Within GGA-PBEsol, PdAg2Sn4 in R-3m (on the lattice of PdCu2Sn4) is found to have a density of states within about 0.2 eV of the Fermi level of 0.363 states/eV per atom.
hexagonal Nb4SiC2P in P-6m2 was studied in GGA-PBEsol, where its density of states within about 0.2 eV of the Fermi level equals 0.362 states/eV per atom.
orthorhombic Ti2Nb2C3N in Cmmm was studied in GGA-PBEsol, where its density of states within about 0.2 eV of the Fermi level equals 0.326 states/eV per atom, its shear modulus (Hill average) equals 205.2 GPa, its Young's modulus (Hill average) equals 500.9 GPa, its Poisson's ratio (Hill average) equals 0.221, its longitudinal speed of sound in a polycrystal equals 9.285 km/s and its transverse speed of sound in a polycrystal equals 5.558 km/s.
Within LDA (VWN), WV2C in Cmcm (+3% uniaxial strain along [100]) is found to have a density of states within about 0.2 eV of the Fermi level of 0.499 states/eV per atom.
LuNiGa5 in P4/mmm (+4.5% biaxial strain in the (001) plane, other dimensions held) was studied in HSE12s, where its density of states within about 0.2 eV of the Fermi level equals 0.351 states/eV per atom, its energy relative to the unstrained cell equals 39.33 meV/atom and its mean in-plane stress, positive in tension equals 7.373 GPa.
Within GGA-PBEsol, PrCuAl3 in I4mm is found to have a density of states within about 0.2 eV of the Fermi level of 1.817 states/eV per atom, a spin polarisation near the Fermi level of 82.32 % and a largest spin moment on one atom of 2.014 μB.
tetragonal Hf3RuPd2 in P4/mmm was studied in DFT-LDA, where its density of states within about 0.2 eV of the Fermi level equals 0.695 states/eV per atom.
Within r²SCAN, L12 Fe3Ge is found to have a density of states within about 0.2 eV of the Fermi level of 0.394 states/eV per atom, a mean Fermi velocity of 5.326 10⁵ m/s, a spin polarisation near the Fermi level of 8.34 % and a largest spin moment on one atom of 2.721 μB. When Fe3Ge (Pm-3m) is measured, the ordered moment is 2.2 μB (for Fe, magnetization and Mossbauer spectroscopy).
cubic CoGaGe in F-43m was studied in HISS, where its density of states within about 0.2 eV of the Fermi level equals 0.409 states/eV per atom, its mean Fermi velocity equals 9.317 10⁵ m/s, its shear modulus (Hill average) equals 43.84 GPa, its Young's modulus (Hill average) equals 120.2 GPa, its elastic constant C11 equals 207.6 GPa and its elastic constant C12 equals 129.1 GPa.
NaCu3S2 in R-3m was studied in optB88-vdW, where its density of states within about 0.2 eV of the Fermi level equals 0.152 states/eV per atom.
Within GGA-PBEsol, Sc2Au2Cd3 in R-3m (-3.6% biaxial strain in the (0001) plane) is found to have a density of states within about 0.2 eV of the Fermi level of 0.472 states/eV per atom, an energy relative to the unstrained cell of 34.42 meV/atom and a mean in-plane stress, positive in tension of -7.520 GPa.
Within vdW-DF2, monoclinic SrCu2Ga in C2/m is found to have a density of states within about 0.2 eV of the Fermi level of 0.538 states/eV per atom and a mean Fermi velocity of 6.042 10⁵ m/s.